Computed values

r²SCAN run on Li4MnSi2S7 (space group Cc) finished: formation energy relative to the convex hull = 0.0 meV atom⁻¹, cohesive energy = 4.03 eV/atom, crystal density = 2.17 g/cm3
r²SCAN run on tetragonal Mg4In4Sn5 (space group #87) finished: Drude plasma frequency = 6.20 eV, root-mean-square Fermi velocity = 9.12 ×10⁵ m/s, ρ0λ product = 12.4 ×10⁻¹⁶ Ω m², plasma frequency along the direction where it is lowest = 6.02 eV, ωp,max = 6.55 eV, ρ0λ along the best axis = 11.4 ×10⁻¹⁶ Ω m²
r²SCAN+rVV10 run on amorphous titanium barium oxide (Ti0.59Ba0.41O1.59) (remark: a learned potential made the glass) finished: glass-limit thermal conductivity at 300 K from Cahill's formula = 0.76 W/mK, κ_min (Cahill-Pohl, high-T limit) = 0.82 W/mK, longitudinal speed of sound = 4.56 km s⁻¹, shear sound velocity = 2.28 km s⁻¹
r²SCAN+rVV10 shifted to the HSE06 gap run on orthorhombic GdAsTe (space group #62) finished: static refractive index n(0) = 4.16, electronic dielectric constant = 17.3, RI at 589 nm = 4.27, static electronic birefringence = 0.596, double refraction for 589 nm light = 0.863, direct-transition absorption onset at α = 1 × 10⁴ cm⁻¹ = 0.60 eV
HSE06+SOC run on tetragonal ScNbSi2O8 (space group #119), electrons finished: thermoelectric power at 900 K and a carrier density of 1e+18 cm⁻³ = -806 μV/K, thermoelectric power at 900 K and a carrier density of 1e+19 cm⁻³ = -608 μV/K, thermoelectric power at 900 K and a carrier density of 1e+20 cm⁻³ = -410 μV/K, thermoelectric power at 900 K and a carrier density of 1e+21 cm⁻³ = -212 μV/K
PBEsol run on Ag2InAuSn2 (space group P-4m2) finished: lowest optical phonon frequency at Γ (imaginary shown as negative) = 27.86 cm-1
r²SCAN with HSE06 band edges run on BaAl4O7 (space group Pnma), Si on Al's site, site 8d at 0.09 0.63 0.29, in the growth that favours it most (remark: further charges may be stable) finished: defect formation energy at the valence band maximum (q = +1) = -4.32 eV, defect formation energy at the valence band maximum (q = -1) = 7.56 eV
r²SCAN run on tetragonal Sc3FePd2 (space group #123) finished: logarithmic volume derivative of the magnetic moment = 1.70, modulus of hydrostatic compression = 92.2 GPa
HSE06+SOC run on monoclinic Mg2ScNbN4 (space group #10), electrons finished: peak thermoelectric power factor per relaxation time at 600 K for a thermopower magnitude of 100 μV/K or more = 10 ×10¹⁰ W/(m K² s), peak thermoelectric power factor per relaxation time at 900 K for a thermopower magnitude of 100 μV/K or more = 22 ×10¹⁰ W/(m K² s)
HSE06 run on trigonal Ca2MgO3 (space group #164), nitrogen substituting for oxygen (NO), Wyckoff position 2d (1/3, 2/3, 0.85) (remark: further charges may be stable) finished: Ec − ε(3+/2+) = 5.58 eV, ε(2+/0) − Ev = 1.17 eV, Ec − ε(2+/0) = 4.56 eV, ε(0/-) − Ev = 2.44 eV, Ec − ε(0/-) = 3.29 eV
LDA run on wurtzite zinc selenide, ε_[11-20] = -3%, uniaxial finished: calculated bandgap energy = 0.9 eV [measured: unstrained ZnSe (wurtzite, P63mc): band gap = 2.8 eV]
LAK run on tetragonal Rb2PoBr6 (space group #87) finished: calculated smallest direct gap = 3.163 eV
r²SCAN run on Mn3Fe2RhAs3 (space group Amm2) finished: modulus of rigidity = 57.3 GPa, Young's modulus (Y) = 151 GPa, Poisson's ratio = 0.31, crystal density = 8.00 g/cm3, modulus of hydrostatic compression = 135 GPa, universal anisotropy = 0.05
r²SCAN+rVV10 run on trigonal MgSe2O6F2 (space group #147) finished: conduction-band effective mass = 0.70 m₀
BLYP run on Mg15Mn (space group P-6m2), neutral Mg vacancy (site 3 of 5), 48-atom cell finished: density of electronic states g(E) within roughly 0.4 eV on either side of the Fermi level = 0.475 states/eV per atom, DOS spin polarization near EF = -19.89 %, total spin moment ms of the cell = 10.98 μ_B, highest spin magnetic moment among all atomic sites = 3.558 μ_B
r²SCAN run on tetragonal CoIr3 (space group #123) finished: volume = 13 Å^3/atom
r²SCAN+rVV10+SOC run on PtNb2Se6 (space group C2/m), sheet, 1 layer (remark: doubtful: it includes the strain energy of another functional's geometry) finished: formation enthalpy = -0.7 eV/atom
r²SCAN with HSE06 band edges run on tetragonal NaZnP (space group #129), phosphorus on the zinc site (PZn) (remark: further charges may be stable) finished: ε(-/3-) − Ev = 1.37 eV, Ec − ε(-/3-) = 0.40 eV
DD-RSH-CAM run on orthorhombic CdGaON (space group #29), silicon substituting for gallium (SiGa) finished: ε(+/0) − Ev = 2.06 eV, Ec − ε(+/0) = 0.02 eV
r²SCAN run on hexagonal KLiBeF4 (space group #173) finished: formation energy relative to the convex hull = 0.0 meV atom⁻¹, cohesive energy = 4.72 eV/atom, crystal density = 2.32 g/cm3
r²SCAN shifted to the HSE06 gap run on Na3IO4 (space group Pmn21) finished: refractive index for 589 nm light polarised parallel to the a-axis = 2.01, RI at 589 nm (along b) = 1.85, refractive index for 589 nm light polarised parallel to the c-axis = 1.84
r²SCAN+rVV10 with HSE06 band edges run on Fddd RuAl2(001) on top of Fm-3m Rb2O(111) finished: hole barrier from RuAl2 into Rb2O = 0.95 eV, electron barrier from Rb2O into RuAl2 = -1.20 eV
r²SCAN+SOC run on orthorhombic Nb(S2)(P2S6) (space group #64), holes (remark: The undoped crystal's own electrons and holes change the coefficient by 10 μV/K or more up to 10¹⁸ per cm³ at 900 K, and the second set's often at heavier doping and lower temperature too. Those values hang on the gap, and on giving electrons and holes the same relaxation time. r2SCAN usually makes a gap too narrow. HSE06 gives these bands a gap of 2.25 eV; The holes are so heavy that they may hop rather than move in bands, which the calculation assumes) finished: thermoelectric power at 600 K and a carrier density of 1e+18 cm⁻³ = 710 μV/K, thermoelectric power at 600 K and a carrier density of 1e+19 cm⁻³ = 512 μV/K, thermoelectric power at 600 K and a carrier density of 1e+20 cm⁻³ = 311 μV/K, thermoelectric power at 600 K and a carrier density of 1e+21 cm⁻³ = 89 μV/K
r²SCAN+rVV10 run on tetragonal BaAg2InTe4 (space group #121) finished: mean Bader atomic volume of silver = 25.4 Å^3, mean Bader atomic volume of barium = 28.1 Å^3, mean Bader atomic volume of indium = 22.3 Å^3, mean Bader atomic volume of tellurium = 39.6 Å^3
r²SCAN run on Si(110)–NiP3 interface finished: interface energy E_int = 0.49 J m-2
PBEsol+DMFT at 600 K with a fixed double counting, paramagnetic run on FeCo3Ge (space group R-3m), double counting: fixed, bands: pbesol, kelvin: 600 finished: DMFT gap in the paramagnetic phase = 0.0 eV, maximum persistent local magnetic moment along one axis in the paramagnetic state (DMFT) = 2.59 μ_B, largest equal-time local moment along one axis in DMFT = 2.79 μ_B
r²SCAN run on triclinic V2W3MoO17 (space group #2) finished: formation enthalpy = -2.2 eV/atom
r²SCAN+rVV10 run on Rb2TcI6 (space group Fm-3m) finished: dNN(Tc–I) = 2.74 angstrom, dNN(Rb–I) = 3.98 angstrom
r²SCAN run on rhombohedral Au4Ga2Sn (space group #166) finished: hyperbolic bandwidth = 0.00 eV, average interband contribution to Im(ε) in the 800–2500 nm range = 45
r²SCAN run on orthorhombic Nb3MnRh4 (space group #51) finished: formation enthalpy = -0.4 eV/atom
r²SCAN+rVV10 run on rhombohedral Cs2Rb2HgSb2 (space group #166) finished: formation energy relative to the convex hull = 1 meV atom⁻¹, cohesive energy = 1.93 eV/atom, crystal density = 4.15 g/cm3, formation energy with SOC = -0.580 eV/atom
r²SCAN run on hexagonal YCo4B (space group #191) (remark: the magnetic order is undecided) finished: highest magnetic moment on any atom = 1.97 μ_B, spontaneous magnetization = 0.76 T, modulus of the electron spin polarization P(EF) = 48 % [measured: ordered moment = 0.6 μB (powder, for Co, neutron diffraction), saturation moment per atom = 0.442 μB (CeCo4B type, 4.2 K)]